Computed values

When FeHf<sub>2</sub>Ta (space group P4/mmm, #123) is calculated with r2SCAN, the interband imaginary permittivity ε″ at 0.5 eV is 66, the interband imaginary permittivity ε″ at 0.75 eV is 51, the interband imaginary permittivity ε″ at 1 eV is 35, the interband imaginary permittivity ε″ at 1.25 eV is 34, the interband imaginary permittivity ε″ at 1.5 eV is 29 and the interband imaginary permittivity ε″ at 2 eV is 20.

When lanthanum indate (space group P6<sub>3</sub>/mmc, #194) is calculated with PBEsol, the volume per atom is 15.5 Å3/atom. In the lab, LaInO3 (Pnma) shows a volume of 13.97 Å³/atom (295 K, diffraction).

We ran r2SCAN on RuScZn<sub>5</sub> (space group P4/mmm, #123) and found that its volume per atom is 16.6 Å3/atom.

When Cs<sub>3</sub>I<sub>6</sub>KNa<sub>2</sub> (space group C2/m, #12) is calculated with r2SCAN+rVV10, the calculated direct band gap with SOC is 3.90 eV.

We ran PET-MAD, anharmonic (SCPH), static frequency at 300 K, on a structure that the potential relaxed and DFT didn't on CsCu3TiSe4 (space group P21/m) (temperature: 300) and found that its static frequency of the lowest-lying zone-centre optic mode at room temperature by SCPH with a machine-learning interatomic potential is 34 1/cm.

When Sr2Pd4In3Bi (space group P-4m2) is calculated with r2SCAN, the Fermi-level DOS projected onto Sr 4d orbitals (per eV per Sr atom) is 0.33, the Fermi-level DOS projected onto Pd 4d orbitals (per eV per Pd atom) is 0.19, the Fermi-level DOS projected onto In 5s orbitals (per eV per In atom) is 0.076, the Fermi-level DOS projected onto In 5p orbitals (per eV per In atom) is 0.49, the Fermi-level DOS projected onto Bi 6s orbitals (per eV per Bi atom) is 0.042 and the Fermi-level DOS projected onto Bi 6p orbitals (per eV per Bi atom) is 0.39.

When ClF<sub>4</sub>Ge<sub>2</sub>IK<sub>2</sub> (space group Pm, #6) is calculated with r2SCAN, the cell length a is 6.120 Å, the b-axis length is 6.322 Å, the lattice constant c is 7.130 Å, the crystallographic density D<sub>x</sub> is 2.997 g/cm^3, the mean NN distance is 2.157 Å and the β (conventional cell) is 112.0 °.

We ran r2SCAN on LuTaN2O (space group Pmc21) and found that its lowest zone-center optical phonon frequency (negative if imaginary) is 75.47 1/cm.

We ran r2SCAN + spin-orbit coupling on V6GaGe (space group Pm-3) and found that its orbital magnetic moment of vanadium with spins along the b axis is -0.011 μ_B and its V orbital magnetic moment (spin quantization axis along c) is -0.011 μ_B.

We ran r2SCAN+SOC on Al<sub>3</sub>IrPt<sub>2</sub> (space group Fmmm, #69) and found that its D(E) averaged from about 0.4 eV below to about 0.4 eV above E<sub>F</sub> is 0.212 states/eV per atom.

We ran r2SCAN on Ba<sub>2</sub>CaSe<sub>3</sub> (space group P-3m1, #164) and found that its calculated minimum direct band gap is 2.720 eV.

We ran r2SCAN on PaSc2Fe (space group Pnma) and found that its compression modulus is 72 GPa.

We ran r2SCAN+U on CuF<sub>4</sub>Mg (space group I4/mcm, #140) and found that its max. atomic-sphere spin moment m<sub>s</sub> is 0.80 μ_B and its ΔE (lowest non-altermagnetic order minus lowest altermagnetic order) is -1.7 meV per magnetic atom.

We ran r2SCAN+rVV10 on GdIS (space group Pmmn, #59) and found that its exfoliation energy normalised by in-plane area is 11.6 meV/Å².

We ran r2SCAN on Ba<sub>3</sub>MoO<sub>6</sub> (space group R-3, #148) (absolute temperature 300 K) and found that its phonon frequency below which 50% of the heat is carried is 36 1/cm and its phonon frequency below which 90% of the heat is carried is 88 1/cm.

When C<sub>23</sub>H<sub>34</sub>O<sub>3</sub> (space group P1, #1) is calculated with r2SCAN+rVV10, the ΔE<sub>hull</sub> is 109 meV/atom, the cohesion energy is 4.62 eV atom⁻¹ and the crystallographic density D<sub>x</sub> is 1.27 g/cm^3.

When ordered Mg<sub>0.2</sub>Zn<sub>0.8</sub>O (space group P3m1, #156) is calculated with r2SCAN + spin-orbit coupling, the thermopower of the undoped material at 900 K assuming DOS-proportional scattering is -817 uV/K.

When a WSSe/Mo<sub>0.75</sub>W<sub>0.25</sub>Te<sub>2</sub> heterobilayer is calculated with HSE06 with r2SCAN's spin-orbit shift, the calculated E<sub>g</sub>(Mo<sub>0.75</sub>W<sub>0.25</sub>Te<sub>2</sub>) is 1.328 eV and the calculated E<sub>g</sub>(WSSe) is 1.904 eV.

We ran r2SCAN on CuZnZr<sub>4</sub> (space group P4/mmm, #123) and found that its mean net atomic charge of Cu from Bader analysis is -1.29 e and its mean net atomic charge of Zn from Bader analysis is -1.19 e.

We ran HSE06 on Cl<sub>8</sub>Mn<sub>3</sub>Na<sub>2</sub> (space group C2/m, #12) and found that its maximum absolute site-projected moment within Mn spheres is 4.51 μ_B.

We ran r2SCAN on NaPdGaO4 (space group Imma) and found that its volume per atom is 11.6 Å3/atom.

When O<sub>6</sub>SrTi<sub>2</sub>Zn (space group C2/c, #15) is calculated with r2SCAN, the m* of holes at 3° from the normal to (100) is 1.5 mₑ, the m*<sub>h</sub>,b is 3.9 mₑ and the m<sub>h</sub> at 3° to [001] is 7.6 mₑ.

We ran r2SCAN on Cu<sub>2</sub>S<sub>2</sub>SnTe<sub>2</sub>Zn (space group Fmm2, #42) (P = 4 GPa) and found that its cell length a is 7.913 Å, its b-axis length is 8.092 Å, its lattice constant c is 11.33 Å, its crystallographic density D<sub>x</sub> is 5.772 g/cm^3, its mean NN distance is 2.370 Å and its minimum first-shell distance around Zn is 2.338 Å.

We ran r2SCAN with HSE06 band edges on Sn incorporated on the Dy sublattice in Dy$_{2}$O$_{3}$ (space group Ia-3) (site 8a at 0 0 0) and found that its photoluminescence linewidth at room temperature for recombination of a valence-band hole with the defect in charge state -1 is 0.67 eV.